First-principles data

1. CuLuSe2 (C2/m, monoclinic): DFT-HSE06 calculated band gap 2.1 eV
2. AlAu3Pd (C2/m, monoclinic): DFT-HSE06 calculated band gap 0.0 eV
3. AlInSSe2 (Cc): DSH calculated band gap 3.1 eV
4. C11H12O5S (P-1, triclinic): DFT-HSE06 calculated band gap 4.1 eV
5. Sn2Ni3Co (P-3m1, trigonal), (0001) in-plane biaxial strain of -3.6%, no out-of-plane cell relaxation: DFT-HSE06 calculated band gap 0.0 eV
6. ZnRuNiY2 (Imm2, orthorhombic): DFT-r2SCAN calculated band gap 0.0 eV
7. In4SrBaO8 (Pm, monoclinic): DFT-PBEsol calculated band gap 2.0 eV
8. ReRb2CsO4 (I-4, tetragonal), (001) in-plane biaxial strain of +0.8%: DFT (LDA) calculated band gap 1.9 eV
9. MoLuO4 (P-1, triclinic): DFT-HSE06 calculated band gap 2.0 eV
10. AsP (P2/m): DFT-HSE06 calculated band gap 0.0 eV [observed: AsP (alloy, Cmce): band gap = 0.23 eV (FTIR absorption)]
11. Zn3Mg2Te5 (I-4m2, tetragonal), +1.5% axial strain in the [110] direction: DFT-HSE06 calculated band gap 2.4 eV
12. CrLi3O4Cl (P4/nmm, tetragonal): DFT-HSE06 calculated band gap 4.0 eV